Formula & Space group & Case & Method & Remark & Result & lab value \\
\hline
Ge3SSeTe(010) surface & Cm & film thickness 9.9 Å & DFT (PBEsol) & - & surface ionization energy 4.8 eV & - \\
CaAgIn3 & P21/m & - & DFT (r2SCAN) & - & reflectance (450 nm) 68 %; reflectance (550 nm) 69 %; reflectance (633 nm) 68 %; reflectance (650 nm) 68 % & - \\
K2BaPuF8 & I-4m2 & - & DFT (r2SCAN) & - & effective density of valence states at 300 K 1.9e+21 per cm³; distance to the next valence band of its spin 0.14 eV; distance to the valence top of the other spin 1.94 eV & - \\
strontium orthoplumbate (Sr2PbO4) & I4/mmm & - & GLLB-SC & - & calculated band gap 2.8 eV & Sr2PbO4 (orthorhombic Pbam): band gap 1.75 eV (powder, 300 K, UV-Vis diffuse reflectance) \\
AuIn3As2Te2 & P-4m2 & under 2 GPa & PET-OMat-S (machine-learned potential) & - & lowest optical phonon at the zone centre (negative if imaginary) 19.24 cm⁻¹ & - \\
CaCoGe & P4/nmm & - & DFT (r2SCAN) & - & shear modulus 45 GPa; Young's modulus 110 GPa & - \\
CdMoO2(PO4) & P21/c & - & r2SCAN+U & - & elastic constant (C11) 147 GPa; elastic constant (C12) 83.0 GPa; elastic constant (C13) 86.7 GPa; elastic constant (C22) 180 GPa; elastic constant (C23) 98.8 GPa; elastic constant (C33) 188 GPa & - \\
ZrCrMn & Pm & (110) surface & DFT (r2SCAN) & - & surface energy 2.0 J/m2 & - \\
amorphous Nb45Hf44Ta11 oxide & - & - & r2SCAN+rVV10 & a learned potential made the glass & density 6.88 g/cm³ & - \\
Li2Ca3Br8 & Cmce & - & r2SCAN+rVV10 & - & electron mass (along a) 0.79 m_e; electron mass (along b) 1.2 m_e; electron mass (along c) 1.6 m_e & - \\
Ca3UZr2N6 & C2/m & - & DFT (r2SCAN) & - & formation energy -1.7 eV/atom & - \\
NiP2 & Pnnm & - & DFT (r2SCAN) & - & unscreened plasma energy of free electrons 2.63 eV; least unscreened plasma energy over polarisations 2.41 eV; lowest plasmon 22.07 eV; sunlight absorbed by an opaque piece 47 %; daylight through a 10 nm film 15 %; width of hyperbolic range 0.00 eV & - \\
Ba2Au4In3Ga & P-4m2 & - & DFT (r2SCAN) & - & reflectance (450 nm) 64 %; reflectance (550 nm) 67 %; reflectance (633 nm) 70 %; reflectance (650 nm) 70 % & - \\
ZnAlAsSe & R3m & neutral V_As center, As-rich growth conditions & DFT (r2SCAN) & ends as Zn on As's site beside a vacancy of Zn & unrelaxed formation energy 5.09 eV; change of net moment 1 μB & - \\
IrRuGe & P-62m & - & SevenNet-l3i5 (machine-learned potential) & doubtful: the cell is unstable against strain in DFT & elastic constant C44 59.67 GPa; Poisson's ratio (Hill average) 0.410; longitudinal speed of sound in a polycrystal 4.601 km/s; transverse speed of sound in a polycrystal 1.796 km/s; elastic Debye temperature 246.7 K & - \\
BaSnSi3O9 & P-6c2 & Al on Si's site, in the growth that favours it most & r2SCAN with HSE06 band edges & further charges may be stable & formation energy with Fermi level in mid gap 0.77 eV & - \\
Cr2MoO6 & P42/mnm & - & r2SCAN+U & - & energy above hull 12 meV/atom; density 5.29 g/cm³ & - \\
Ba2CaGa2As4 & C2/m & - & r2SCAN+rVV10 shifted to the HSE06 gap & - & calculated onset above band gap 0.09 eV; onset of direct absorption at 10 per μm 1.97 eV; direct absorption at 589 nm 11 per μm; efficiency of an ideal solar cell 0.5 μm thick by direct absorption 13.5 % & - \\
Ga2SeS2 & Cc & - & DFT (r2SCAN) & - & rms displacement at 298 K (Ga, a) 0.107 Å; rms displacement at 298 K (Ga, b) 0.105 Å; rms displacement at 298 K (Ga, c) 0.100 Å; rms displacement at 298 K (Se, a) 0.108 Å; rms displacement at 298 K (Se, b) 0.099 Å; rms displacement at 298 K (Se, c) 0.095 Å & - \\
ruarsite (RuAsS) & P21/c & - & PET-MAD-S 1.6 (machine-learned potential) & - & lowest optical phonon at the zone centre (negative if imaginary) 135.9 cm⁻¹ & - \\
Fr2NaNiF6 & I4/mmm & - & r2SCAN+U & - & mean spins with what they induce (Ni) 1 μB & - \\
Zr2CdIn & Cmmm & - & DFT (r2SCAN) & - & field gradient Vzz (Zr) 5.03 ×10²¹ V/m²; field gradient's asymmetry (Zr) 0.04; quadrupole coupling size (Zr) 21.4 MHz; highest NQR line (Zr) 6.42 MHz; field gradient Vzz (Cd) -7.57 ×10²¹ V/m²; field gradient's asymmetry (Cd) 0.15 & - \\
SrMoS4 & I41/amd & biaxially strained by +3% in the (001) plane & hybrid DFT (HSE06) & - & calculated band gap 2.0 eV & - \\
Sr2Nb2O7 & Cmc21 & - & r2SCAN + SOC & - & r2SCAN gap with the coupling 3.21 eV & band gap 3.9 eV (layered perovskite) \\
LiCu2Sn(11-20) surface & P63/mmc & - & RPBE & - & adsorption energy of O by RPBE -0.154 eV & - \\
tribarium silicate (Ba3SiO5) & I4/mcm & Al_Si center & r2SCAN with HSE06 band edges & further charges may be stable & transition level above valence band (0/-1) 0.73 eV; transition level below conduction band (0/-1) 4.28 eV & - \\
La2Rh3Zn & R-3m & neutral V_Rh center, 24 atoms per supercell, pure elements as reference & hybrid DFT (HSE06) & doubtful: it includes the strain energy of another functional's geometry & formation energy 2.1 eV & - \\
Lu3Mg2VS8 & R-3m & - & DFT (r2SCAN) & - & energy above hull 39 meV/atom; cohesive energy 5.11 eV/atom; density 4.67 g/cm³ & - \\
Fe2Ni6Ge & C2/m & - & DFT (r2SCAN) & - & mean Bader charge (Fe) 0.49 e; mean Bader charge (Ni) -0.16 e; mean Bader charge (Ge) -0.03 e & - \\
YMg4Pd15 & P4/mmm & - & DFT (r2SCAN) & - & plasma frequency 4.34 eV; rms Fermi velocity 3.56 ×10⁵ m/s; resistivity times mean free path 11.8 ×10⁻¹⁶ Ω m²; lowest plasma frequency 3.65 eV; highest plasma frequency 4.64 eV; resistivity times mean free path along best axis 10.6 ×10⁻¹⁶ Ω m² & - \\
IBr3Cl & P1 & - & r2SCAN+rVV10 & - & energy above hull 63 meV/atom; cohesive energy 1.50 eV/atom; density 3.90 g/cm³; formation energy with spin-orbit coupling -0.059 eV/atom & - \\
RaCoOsO6 & P312 & - & r2SCAN+U shifted to the HSE06 gap & - & calculated onset above band gap 0.13 eV; onset of direct absorption at 10 per μm 2.79 eV; direct absorption at 589 nm 2.8 per μm; efficiency of an ideal solar cell 0.5 μm thick by direct absorption 19.7 % & - \\